First-principles data

Crystal	Symmetry	Case	Method	Result	measured
FeSi$_{4}$Y$_{2}$	Amm2	-	r2SCAN	net spin moment 0.00 Bohr magnetons per atom	-
C14H12Br2N2Pb	C2/c	-	r2SCAN+rVV10 shifted to the HSE06 gap	static index of refraction (electronic only) 1.94; optical dielectric constant 3.78; n at 589 nm 2.03; optical anisotropy Δn in the long-wavelength limit 0.336; refractive-index anisotropy at 589 nm 0.405; reciprocal dispersive power 13	-
Cs$_{2}$Mg(H$_{2}$P$_{2}$O$_{7}$)$_{2}$·2H$_{2}$O	P$\bar{1}$	electrons	r2SCAN + SOC	thermopower S with 1e+18 carriers/cm³ at 600 K -495 μV/K; thermopower S with 1e+19 carriers/cm³ at 600 K -299 μV/K; thermopower S with 1e+20 carriers/cm³ at 600 K -125 μV/K	-
AlNb$_{3}$	P4/mmm	-	HSE06	calculated VBM–CBM gap 0.00 eV	AlNb3 (Pm-3n): band gap = 0 eV (a metal, no gap)